According to DFT-LDA, Cd2Zn2S3Se (R3m) has a K0 of 70 GPa. According to GGA-PBEsol, orthorhombic MnCoSi (Pnma) (+2% biaxial strain in the (001) plane) has an electronic DOS in a window of about ±0.4 eV centered on the Fermi energy of 0.689 states/eV per atom, a spin polarization near EF of -20.15 %, a maximum spin magnetic moment on a single atom of 2.773 Bohr magnetons, a ΔE vs. the undeformed cell of 7.679 meV/atom and a mean in-plane stress σ∥ (positive = tensile) of 5.420 GPa. When unstrained MnCoSi (Pnma) is measured, the ordered moment is 2.2 μB (for Mn, roughly, in the non-collinear state).